Calculated properties

Within DFT (r2SCAN), a neutral La-on-Al antisite defect (La(Al)) (site 2 of 2) in LaBiAl2O6 [R3] (40-atom supercell) is found to have a computed largest spacing between adjacent energy levels near the Fermi level of 3.332 eV and a computed energy gap between occupied and unoccupied states of 3.332 eV.
In the lab, undoped MoSe2 (2H, P63/mmc) shows a band gap of 1.1 eV (bulk, indirect). Within DFT (LDA), Ru replacing Mo (Ru(Mo)) in 2H-MoSe2 (site fraction 1/8) (remark: doubtful: the moment doesn't fit the electron count, so bands are partly filled on this k-mesh) is found to have a computed largest spacing between adjacent energy levels near the Fermi level of 0.416 eV and a computed energy gap between occupied and unoccupied states of 0.000 eV.
Within hybrid DFT (HSE06), Ta replacing Ti (Ta(Ti)) (site 1 of 2) in Ti3GeO8 [P-4m2] (site fraction 1/12) (remark: doubtful: the k-mesh, or the interpolation on it, may be too coarse) is found to have a computed largest spacing between adjacent energy levels near the Fermi level of 3.467 eV, a net spin magnetisation per cell of 0.000 Bohr magnetons and a maximum spin magnetic moment on a single atom of 0.000 Bohr magnetons.
Cd substituting for Zn in ZnGa2S4 [P-42m] (1 in 4) was studied in WC, where its computed largest spacing between adjacent energy levels near the Fermi level equals 1.871 eV and its computed energy gap between occupied and unoccupied states equals 1.871 eV.
In3Ga2AlAs6 [Pm] was studied in hybrid DFT (HSE06), where its computed largest spacing between adjacent energy levels near the Fermi level equals 0.703 eV and its computed energy gap between occupied and unoccupied states equals 0.703 eV.
Within HISS, P substituting for S (site 2 of 7) in Ag4CdGe2S7 [Cc] (1 in 14) is found to have a computed largest spacing between adjacent energy levels near the Fermi level of 1.332 eV, a computed energy gap between occupied and unoccupied states of 1.332 eV, a net spin magnetisation per cell of 1 Bohr magnetons and a maximum spin magnetic moment on a single atom of 0.362 Bohr magnetons.
Within hybrid DFT (HSE06), a neutral Sc-on-Al antisite (site 2 of 2) in YScAl2N4 [P2/m] (32-atom cell) is found to have a computed largest spacing between adjacent energy levels near the Fermi level of 1.565 eV and a computed energy gap between occupied and unoccupied states of 1.565 eV.
Within DFT (LDA), a neutral Zn vacancy defect (Vac(Zn)) (site 3 of 6) in CdZn6Se7 [R3m] (42-atom supercell) is found to have a computed largest spacing between adjacent energy levels near the Fermi level of 0.649 eV and a computed energy gap between occupied and unoccupied states of 0.000 eV.
Zn replacing In (Zn(In)) (site 4 of 6) in In6AlP7 [R3m] (x_Zn = 16.7%) was studied in DFT (PBEsol), where its computed largest spacing between adjacent energy levels near the Fermi level equals 0.507 eV and its computed energy gap between occupied and unoccupied states equals 0.000 eV.
In experiments on undoped In2S3 (I41/amd), the band gap is 2.12 eV (powder, optical characterisation). Se substituting for In in In2S3 [R-3c] (6.25% Se) was studied in hybrid DFT (HSE06) (remark: doubtful: the moment doesn't fit the electron count, so bands are partly filled on this k-mesh), where its computed largest spacing between adjacent energy levels near the Fermi level equals 1.690 eV, its computed energy gap between occupied and unoccupied states equals 0.000 eV, its net spin magnetisation per cell equals 0.750 Bohr magnetons and its maximum spin magnetic moment on a single atom equals 0.244 Bohr magnetons.
Br replacing S (Br(S)) in molybdenite (MoS2) [P63/mmc] (site fraction 1/16) was studied in vdW-DF3-opt2, where its computed largest spacing between adjacent energy levels near the Fermi level equals 0.481 eV and its computed energy gap between occupied and unoccupied states equals 0.000 eV.
Zn2SSe [Pmc21] was studied in r2SCAN0, where its computed largest spacing between adjacent energy levels near the Fermi level equals 3.678 eV and its computed energy gap between occupied and unoccupied states equals 3.678 eV.
Within DFT (r2SCAN), S replacing Br (S(Br)) (next to 2 Ca and 1 Mn) in a sheet of Ca2MnBr6 (site fraction 1/18) is found to have a computed largest spacing between adjacent energy levels near the Fermi level of 1.780 eV and a computed energy gap between occupied and unoccupied states of 1.023 eV.
C substituting for N (next to 4 Sc and 1 Y) in YSc2N3 [Cmcm] (1 in 18) was studied in mBEEF, where its computed largest spacing between adjacent energy levels near the Fermi level equals 0.898 eV and its computed energy gap between occupied and unoccupied states equals 0.000 eV.
Within hybrid DFT (HSE06), Na replacing Li (Na(Li)) (6-fold site) in Li2MgCoF6 [R3] (site fraction 1/8) is found to have a computed largest spacing between adjacent energy levels near the Fermi level of 5.205 eV, a computed energy gap between occupied and unoccupied states of 5.205 eV, a net spin magnetisation per cell of 12 Bohr magnetons and a maximum spin magnetic moment on a single atom of 2.732 Bohr magnetons.
Pd replacing Ge (Pd(Ge)) in Zr2TiGeO8 [P2] (site fraction 1/4) was studied in hybrid DFT (HSE06), where its computed largest spacing between adjacent energy levels near the Fermi level equals 3.549 eV and its computed energy gap between occupied and unoccupied states equals 3.549 eV.